Calculated properties

Crystal & Space group & Method & Remark & E_f [eV/atom] & expt. \\
\hline
molybdenum borosilicide & I4/mcm & r2SCAN meta-GGA & - & -0.42 & - \\
Al4Zr2C5 & R-3m & r2SCAN meta-GGA & - & -0.51 & - \\
AuBe5-type Ni5U & - & r2SCAN meta-GGA & - & -0.21 & formation enthalpy = -237.2 kJ/mol (295 K, solution calorimetry in liquid aluminium) \\
Mn6Y2O9 & C2/m & r2SCAN meta-GGA & - & -2.41 & - \\
Be3Li2K2F10 & P21212 & r²SCAN+rVV10 & - & -3.34 & - \\
potassium lanthanum fluoride & P4/mmm & r2SCAN meta-GGA & - & -3.99 & - \\
ScTeCl & Cmcm & vdW-DF3-opt2 & - & -1.70 & - \\
AlIrTh & Pnma & DFT (PBE) & - & -0.94 & - \\
W2IrCu & Pmm2 & DFT (PBEsol) & doubtful: it includes the strain energy of another functional's geometry & 0.02 & - \\
sodium indate & R-3m & r2SCAN meta-GGA & - & -1.88 & - \\
Bi3IBr & C2/m & r²SCAN+rVV10 & - & -0.33 & - \\
RuK2SbO6 & R3 & r2SCAN meta-GGA & - & -1.57 & - \\
Hg2MgCe & Fm-3m & r2SCAN meta-GGA & - & -0.48 & - \\
LaIr2P2 & P4/nmm & r2SCAN meta-GGA & - & -1.13 & - \\
SbI3 & C2/m & r2SCAN meta-GGA & - & -0.37 & SbI3 (R-3): formation enthalpy = -100 kJ/mol, or -0.26 eV per atom (at 298 K) \\
NbLiRb2O4 & P21 & r2SCAN meta-GGA & - & -2.43 & - \\